Experimental results

Be2Cu (MgCu2 type, Fd-3m, Z = 8, Cu-rich) | measured | unit cell volume 210.9 Å³
La2NiO4 (Cmce, 28 atoms per cell, diffraction) | measured | unit cell volume 376.9 Å³